Calculated properties

[PBEsol, harmonic] BiXeBr3 (space group I4132), element: Xe: upper bound over lower bound of the lowest phononic bandgap from DFT-PBEsol (taken as 1 without a gap) = 1, ZPE (PBEsol) = 13.5 meV/atom, phonon entropy at 298 K calculated with the PBEsol functional = 294.5 J/(mol K), isochoric heat capacity at T = 298 K from harmonic lattice dynamics (DFT-PBEsol) = 123.0 J/(mol K), PBEsol xenon phonon band center = 24 cm-1
[PBEsol] delafossite CuAlO2 (space group R-3m), at 4 GPa: S_298.15 = 63.44 J/(mol K) [measured: CuAlO2 (R-3m) at ambient pressure: standard entropy = 16 cal/(mol K) (298 K)]
[r²SCAN with the coupling to phonons] LaCuSb2 (space group P4/nmm): γ (r2SCAN) = 5.78 mJ/(mol K²) [measured: Sommerfeld coefficient = 4.64 mJ/(mol K²) (by relaxation calorimetry, on a single crystal)]
[PBEsol] TiN (titanium(III) nitride): directionally averaged linear coefficient of thermal expansion (CTE) at 300 K = 6.749 ×10⁻⁶ K⁻¹, Grüneisen γ(300 K) = 1.845, Cp(300 K) = 37.42 J/(mol K), S_298.15 = 29.96 J/(mol K) [measured: linear thermal expansion coefficient = 9.35 10⁻⁶/K (cubic), heat capacity = 8.86 cal/(mol K) (298.15 K, low-temperature calorimetry), standard entropy = 7.24 cal/(mol K) (298 K, nonstoichiometric compound)]
[PBEsol, harmonic, at constant volume] RuPrGe (space group P4/nmm): isochoric heat capacity at T = 298 K from harmonic lattice dynamics (DFT-PBEsol) = 71.1 J/(mol K)
[PBEsol] B4SbP3 (space group P-43m): directionally averaged linear coefficient of thermal expansion (CTE) at 300 K = 3.518 ×10⁻⁶ K⁻¹, Grüneisen γ(300 K) = 0.764, Cp(300 K) = 128.08 J/(mol K), S_298.15 = 102.16 J/(mol K)
[PBEsol, quasi-harmonic to first order, at constant pressure] TiP-type zirconium monoarsenide (ZrAs): molar heat capacity Cp at 300 K using the PBEsol functional = 47.6 J/(mol K)
[a learned potential, harmonic, on a structure that the potential relaxed and DFT didn't] VH₂ (vanadium dihydride) (space group Fm3̄m), element: H: MLIP ratio of the top to the bottom of the first phonon gap (1 if gapless) = 3.89, vibrational zero-point energy calculated with a machine learning force field = 179.5 meV/atom, vibrational entropy at 298 K by a learned potential = 26.1 J/(mol K), H-projected average phonon frequency ⟨ω⟩ (ML potential) = 1330 cm-1, 1D u_rms (H, 298 K, ML potential) = 0.122 Å
[PET-OMAD-S (machine-learned potential)] B2 ruthenium monosilicide (RuSi): directionally averaged linear coefficient of thermal expansion (CTE) at 300 K = 9.647 ×10⁻⁶ K⁻¹, Grüneisen γ(300 K) = 2.412, Cp(300 K) = 45.32 J/(mol K), S_298.15 = 49.88 J/(mol K)
[r²SCAN, quasi-harmonic to first order, at constant pressure, with the electrons' part, if any] TbPO4 (space group P21/c): r2SCAN-calculated heat capacity Cp at 300 K = 100.8 J/(mol K) [measured: TbPO4 (I41/amd): heat capacity = 105.3 J/(mol K) (298.15 K, fit to adiabatic calorimetry)]
[PET-OMAD-S (machine-learned potential)] C40 chromium disilicide (CrSi2): S_298.15 = 53.79 J/(mol K) [measured: standard entropy = 58.6 J/(mol K) (298 K)]
[PBEsol] HgCa (space group R3̄m): directionally averaged linear coefficient of thermal expansion (CTE) at 300 K = 21.64 ×10⁻⁶ K⁻¹, Grüneisen γ(300 K) = 1.728, Cp(300 K) = 51.12 J/(mol K), S_298.15 = 96.42 J/(mol K)
[a learned potential, harmonic, on a structure that the potential relaxed and DFT didn't] GaSr₂BaS₄Cl (space group I4/mcm): MLIP ratio of the top to the bottom of the first phonon gap (1 if gapless) = 1.46, vibrational zero-point energy calculated with a machine learning force field = 32.0 meV/atom, vibrational entropy at 298 K by a learned potential = 306.9 J/(mol K)
[PBEsol] CdZnO2 (space group P-4m2): wavenumber of the lowest-lying optical phonon at the Brillouin zone centre (negative if imaginary) = 93.64 cm-1, Grüneisen γ(300 K) = 0.336, Cp(300 K) = 83.20 J/(mol K), S_298.15 = 105.04 J/(mol K)
[PBE] hexagonal vanadium diboride (VB2): S_298.15 = 31.92 J/(mol K) [measured: standard entropy = 30.12 J/(mol K) (298.15 K)]
[a learned potential, harmonic, at constant volume, on a structure that the potential relaxed and DFT didn't] NaAuF₄ (sodium tetrafluoroaurate(III)) (space group I4/mcm), element: Na: harmonic heat capacity at 298 K by a learned potential = 126.0 J/(mol K)
[PET-OMAD-S (machine-learned potential)] rock-salt ScN (space group Fm-3m): directionally averaged linear coefficient of thermal expansion (CTE) at 300 K = 7.953 ×10⁻⁶ K⁻¹, Grüneisen γ(300 K) = 1.651, Cp(300 K) = 37.84 J/(mol K), S_298.15 = 29.60 J/(mol K) [measured: linear thermal expansion coefficient = 8.4 10⁻⁶/K (face-centred cubic, 293 to 1343 K), heat capacity = 37 J/(mol K), standard entropy = 29.7 J/(mol K) (298.15 K)]
[PET-OMAD-S (machine-learned potential)] Cu₄I₃Cl (space group P4̄3m): directionally averaged linear coefficient of thermal expansion (CTE) at 300 K = 17.72 ×10⁻⁶ K⁻¹, Grüneisen γ(300 K) = 1.626, Cp(300 K) = 198.40 J/(mol K), S_298.15 = 347.44 J/(mol K)
[PET-OMAD, harmonic, on a structure that the potential relaxed and DFT didn't] AuSrBaLi (space group Pmmn): MLIP ratio of the top to the bottom of the first phonon gap (1 if gapless) = 2.38, vibrational zero-point energy calculated with a machine learning force field = 21.1 meV/atom, vibrational entropy at 298 K by a learned potential = 192.4 J/(mol K)
[a learned potential, quasi-harmonic to first order, at constant pressure, on a structure that the potential relaxed and DFT didn't] CdHg₃Zr₅ (space group I4mm): Cp at 300 K (MLIP) = 221.4 J/(mol K)
[PET-OMAD-S (machine-learned potential)] Si2N2O (space group Cmc21), at 4 GPa: wavenumber of the lowest-lying optical phonon at the Brillouin zone centre (negative if imaginary) = 226.9 cm-1, directionally averaged linear coefficient of thermal expansion (CTE) at 300 K = -0.691 ×10⁻⁶ K⁻¹, Grüneisen γ(300 K) = -0.114, Cp(300 K) = 69.25 J/(mol K), S_298.15 = 54.60 J/(mol K) [measured: Si2N2O (Cmc21) at ambient pressure: linear thermal expansion coefficient = 4.3 10⁻⁶/K (ceramic, 298 to 1273 K); Si2N2O (sinoite, Cmc21) at ambient pressure: standard entropy = 45.35 J/(mol K) (298.15 K)]
[r²SCAN, quasi-harmonic to first order, at constant pressure, with the electrons' part, if any] Heusler PbPd₂Ho: r2SCAN-calculated heat capacity Cp at 300 K = 106.4 J/(mol K)
[r²SCAN, quasi-harmonic to first order, at constant pressure, with the electrons' part, if any] GaPdDy (space group Pnma): r2SCAN-calculated heat capacity Cp at 300 K = 75.3 J/(mol K)
[a learned potential, harmonic, on a structure that the potential relaxed and DFT didn't] CrMn₃RbO₈ (space group P3̄m1), element: Rb: MLIP ratio of the top to the bottom of the first phonon gap (1 if gapless) = 1, vibrational zero-point energy calculated with a machine learning force field = 75.3 meV/atom, vibrational entropy at 298 K by a learned potential = 221 J/(mol K), Rb-projected average phonon frequency ⟨ω⟩ (ML potential) = 65 cm-1